Calculations on tetragonal TiCo4Al5 (P4/mmm) with MACE-MPA-0 (machine-learned potential) yield an atomic volume of 12.5 Å3/atom.
Calculations on triclinic Ag2ZnSb (P-1) with r2SCAN+rVV10 yield an atomic volume of 19.4 Å3/atom.
Calculations on monoclinic LaAuBi (C2/m) with r2SCAN+rVV10 yield an atomic volume of 27.6 Å3/atom.
Calculations on Ba3BiO5 (C2/m) with r2SCAN+rVV10 yield an atomic volume of 19.4 Å3/atom.
With DFT-HSE06, we obtain for C14 Laves phase TiCr2 an atomic volume of 13.0 Å3/atom. Measurements on TiCr2 (P63/mmc) find a volume of 14.05 Å³/atom (diffraction).
With DFT-r2SCAN, we obtain for tetragonal CaScIn2 (P4/mmm) an atomic volume of 25.1 Å3/atom.
Calculations on orthorhombic Zr2Zn2Sn (Cmmm) with DFT-r2SCAN yield an atomic volume of 18.8 Å3/atom.
With DFT-r2SCAN, we obtain for hexagonal HfNiGa (P-62m) (+2% uniaxial strain along [0001]) an atomic volume of 15.2 Å3/atom.
Calculations on wurtsalt ZnZrN2 with DFT-HSE06 yield an atomic volume of 12.2 Å3/atom.
With DFT-r2SCAN, we obtain for HP-bismuth trioxide an atomic volume of 16.1 Å3/atom. Experimentally, Bi2O3 (P-421c) has a volume of 16.88 Å³/atom (diffraction).
Calculations on Co2NiCuAl4 (P4mm) with MACE-MPA-0 (machine-learned potential) yield an atomic volume of 12.0 Å3/atom.
With DFT-r2SCAN, we obtain for orthorhombic Y3Co2Ga9 (Immm) an atomic volume of 17.1 Å3/atom.
Calculations on scheelite-type silver pertechnetate (I41/a) with PET-OMAD-S (machine-learned potential) yield an atomic volume of 13.1 Å3/atom. Experimentally, it has a volume of 13.84 Å³/atom (100 K, diffraction).
With DFT-r2SCAN, we obtain for orthorhombic YMgSi (Pnma) an atomic volume of 21.6 Å3/atom.
With DFT-r2SCAN, we obtain for tetragonal VMnFeGa (P4222) (remark: doubtful: the cell isn't fully relaxed) an atomic volume of 12.8 Å3/atom.
Calculations on triclinic Pb4Cd2O4BrCl3 (P1) (+1.5% biaxial strain in the (010) plane) with rVV10 yield an atomic volume of 22.9 Å3/atom.
Calculations on monoclinic C7H4Br2Se (P21/m) with HSE06+D3(BJ) yield an atomic volume of 14.2 Å3/atom.
Calculations on triclinic C13H16N2O6 (P-1) with r2SCAN+rVV10 yield an atomic volume of 8.8 Å3/atom.
With DFT-r2SCAN, we obtain for tetragonal Ni5Cu2Ga (I4/mmm) an atomic volume of 11.0 Å3/atom.
With r2SCAN+rVV10, we obtain for chalcopyrite CdGeP2 (I-42d) an atomic volume of 22.2 Å3/atom. Experiment gives CdGeP2 (I-42d) a volume of 22.15 Å³/atom (diffraction).
With MACE-MPA-0 (machine-learned potential), we obtain for HfScAu8Zn2 (P-1) an atomic volume of 18.0 Å3/atom.
Calculations on tetragonal Ca2YIn3 (P4/mmm) with DFT-r2SCAN yield an atomic volume of 27.6 Å3/atom.
With r2SCAN+rVV10, we obtain for GdPaTe4 (Imm2) an atomic volume of 30.4 Å3/atom.
Calculations on triclinic C6H4F4Br2P2 (P-1) (at 1.5 GPa) with HSE06+D3 yield an atomic volume of 14.2 Å3/atom.